DFT results

DFT (r2SCAN) predicts that CrMn2B4 in Immm has a saturation magnetization of 0.72 T and a spin polarization ratio at the Fermi level of -42 %. DFT (r2SCAN) gives ZrFe4Pt in F-43m a saturation magnetization of 1.38 T and a spin polarization ratio at the Fermi level of -63 %. r²SCAN+rVV10 predicts that monoclinic Sc3I7Cl in Cm has a saturation magnetization of 0.030 T and a spin polarization ratio at the Fermi level of 100 %. DFT (r2SCAN) predicts that C14 Laves phase NbFe2 has a saturation magnetization of 1.26 T and a spin polarization ratio at the Fermi level of 44 %. DFT (r2SCAN) predicts that orthorhombic YAm4O9 in Imm2 has a saturation magnetization of 1.24 T and a spin polarization ratio at the Fermi level of 100 %. r²SCAN+U predicts that monoclinic LiMn3(PO4)3 in C2/c has a saturation magnetization of 0.70 T. DFT (r2SCAN) gives monoclinic Cs5IrO6 in C2/m a saturation magnetization of 0.088 T and a spin polarization ratio at the Fermi level of 100 %. DFT (r2SCAN) gives La2Rh3IrSb4 in P-4m2 a saturation magnetization of 0.042 T and a spin polarization ratio at the Fermi level of 9 %. r²SCAN+U gives monoclinic Sr2Ca2MnFe3O12 in Pm a saturation magnetization of 0.79 T and a spin polarization ratio at the Fermi level of 100 %. DFT (r2SCAN) gives tetragonal Ni8Te in I4/mmm a saturation magnetization of 0.45 T and a spin polarization ratio at the Fermi level of -60 %. DFT (r2SCAN) gives tetragonal TaMnRu2 in P4/mmm a saturation magnetization of 0.79 T and a spin polarization ratio at the Fermi level of 61 %. DFT (r2SCAN) gives Ta4Ru5Ga in P4/mmm a saturation magnetization of 0.053 T and a spin polarization ratio at the Fermi level of -19 %. DFT (r2SCAN) predicts that orthorhombic Sc2Si in Pnma has a saturation magnetization of 0.35 T and a spin polarization ratio at the Fermi level of -13 %. DFT (r2SCAN) gives orthorhombic La2GeSi2 in Cmcm a saturation magnetization of 0.040 T and a spin polarization ratio at the Fermi level of -29 %. r²SCAN+rVV10 predicts that rhombohedral Ti3VTe8 in R-3m has a saturation magnetization of 0.059 T and a spin polarization ratio at the Fermi level of 51 %. DFT (r2SCAN) predicts that monoclinic MnNiSi in P2_1/m has a saturation magnetization of 1.02 T and a spin polarization ratio at the Fermi level of -3 %. In the lab, MnNiSi (Pnma) shows a saturation moment per atom of 0.8733 μB (saturation magnetization). DFT (r2SCAN) predicts that cubic FeNi in Fd-3m has a saturation magnetization of 1.82 T and a spin polarization ratio at the Fermi level of -67 %. Experimentally, FeNi (Fm-3m) has a saturation magnetisation of 1.596 T (298 K). DFT (r2SCAN) predicts that tetragonal TiCr3Ni12 in P4/mmm has a saturation magnetization of 0.44 T and a spin polarization ratio at the Fermi level of 86 %. DFT (r2SCAN) gives rhombohedral Sr6PdAu in R-3 a saturation magnetization of 0.009 T and a spin polarization ratio at the Fermi level of 5 %. DFT (r2SCAN) gives orthorhombic Y3IrSi2 in Pnma a saturation magnetization of 0.048 T and a spin polarization ratio at the Fermi level of 33 %. r²SCAN+U predicts that Gd2ZnFeO6 in R-3 has a saturation magnetization of 1.85 T and a spin polarization ratio at the Fermi level of 100 %. r²SCAN+U+rVV10 gives orthorhombic CrOF in Cmcm a saturation magnetization of 0.93 T. DFT (r2SCAN) predicts that monoclinic Cu2F3 in C2/c has a saturation magnetization of 0.20 T and a spin polarization ratio at the Fermi level of -100 %. r²SCAN+rVV10 predicts that orthorhombic FrAuUSe3 in Cmcm has a saturation magnetization of 0.13 T. DFT (r2SCAN) gives cubic RbEuIrH6 in F-43m a saturation magnetization of 0.67 T.